We ran r2SCAN on a (100) slab of monoclinic indium tungstate (In2W3O12) (space group Pm, No. 6) and found that its surface energy σ is 0.38 J/m^2.
We ran r2SCAN on monoclinic Na3Pa2NbN6 (space group C2/m, No. 12) and found that its energy separation between the two highest valence bands is 0.04 eV.
When monoclinic PdAu2F5 (space group C2/m, No. 12) (under uniaxial strain of +2% in the [100] direction, other dimensions fixed) is calculated with r2SCAN+D3(BJ), the average nearest-neighbour interatomic distance is 2.049 Å.
When trigonal Sr2PdZn6 (space group P-3m1, No. 164) is calculated with r2SCAN, the E_f is -0.28 eV atom⁻¹.
We ran r2SCAN on tetragonal SrPd3P (space group P4mm, No. 99) and found that its dNN(Pd–P) is 2.29 Å and its dNN(Sr–Pd) is 3.19 Å.
When monoclinic Bi2FeSnO6 (space group P21/c, No. 14) is calculated with r2SCAN+U, the Sn 5s PDOS per atom integrated over occupied states is 0.6, the centroid of the occupied Sn 5s PDOS (E_VBM = 0) is -7.61 eV, the Sn 5p PDOS per atom integrated over occupied states is 0.9, the centroid of the occupied Sn 5p PDOS (E_VBM = 0) is -5.25 eV, the O 2p PDOS per atom integrated over occupied states is 5.1 and the centroid of the occupied O 2p PDOS (E_VBM = 0) is -3.54 eV.
When tetragonal Ba4Ga4SnSe12 (space group P-421c, No. 114) is calculated with r2SCAN+rVV10, the volume is 28.8 Å3/atom. In the lab, Ba4Ga4SnSe12 (P-421c) shows a volume of 28.69 Å³/atom (153 K, diffraction).
We ran r2SCAN+SOC on monoclinic MgSb4Se7 (space group C2/m, No. 12) (remark: The undoped crystal's own electrons and holes change the coefficient by 10 μV/K or more up to 10¹⁸ per cm³ at 600 K and up to 10¹⁹ at 900 K, and the second set's often at heavier doping and lower temperature too. Those values, of which some even have their sign reversed, hang on the gap, and on giving electrons and holes the same relaxation time. r2SCAN usually makes a gap too narrow. HSE06 gives these bands a gap of 0.57 eV) and found that its intrinsic thermopower along the third most conductive direction at room temperature is -77 uV/K, its intrinsic thermopower along the third most conductive direction at 600 K is -21 uV/K and its intrinsic thermopower along the third most conductive direction at 900 K is -11 uV/K.